Simulation summary

Q: What does SevenNet-l3i5 (machine-learned potential) give for In5As3S3 (Pmm2)?
A: The shear modulus (Hill average) is 13.35 GPa, the Young's modulus (Hill average) is 34.78 GPa, the Poisson's ratio (Hill average) is 0.303, the longitudinal speed of sound in a polycrystal is 3.228 km/s, the transverse speed of sound in a polycrystal is 1.716 km/s and the elastic Debye temperature is 184.1 K.

Task: estimate the r2SCAN+rVV10 result for 1L-phosphorene/1L-PbI₂.
Answer: binding energy 12.2 meV/Å², spacing 3.64 Å and interface dipole 0.0823 eV

Q: What does r2SCAN meta-GGA give for Mg2VB5 (Cmcm)?
A: The density is 3.46 g/cm³, the energy above competing phases is 117 meV/atom, the cohesive energy is 5.16 eV/atom and the states at Fermi level is 0.23 per eV per atom.

Task: estimate the PET-MAD-S 1.6 (machine-learned potential) result for Au3Pd (Pmm2).
Answer: volume 17.1 Å³/atom

Task: estimate the MS-B86bl result for tetragonal HfPd (#129).
Answer: formation energy -0.65 eV/atom
Experiment gives HfPd (Cmcm) a formation enthalpy of -134.8 kJ/mol (high-temperature mixing calorimetry at 1400 K).

Task: estimate the HSE06 hybrid DFT result for CsNa2TlI4 (P2/m).
Answer: calculated band gap 3.80 eV

Q: What does r2SCAN meta-GGA give for monoclinic Y₈CuAg₂ (#12)?
A: The plasma frequency is 1.89 eV, the rms Fermi velocity is 2.02 ×10⁵ m/s, the resistivity times mean free path is 29.3 ×10⁻¹⁶ Ω m², the lowest plasma frequency is 1.71 eV, the highest plasma frequency is 2.15 eV and the resistivity times mean free path along best axis is 24.1 ×10⁻¹⁶ Ω m².

Task: estimate the r2SCAN meta-GGA result for tetragonal ScMnCu₄Al₂ (#123).
Answer: field gradient Vzz (Sc) -0.85 ×10²¹ V/m², field gradient's asymmetry (Sc) 0.00, quadrupole coupling size (Sc) 4.53 MHz, highest NQR line (Sc) 0.970 MHz, field gradient Vzz (Mn) 1.16 ×10²¹ V/m² and field gradient's asymmetry (Mn) 0.00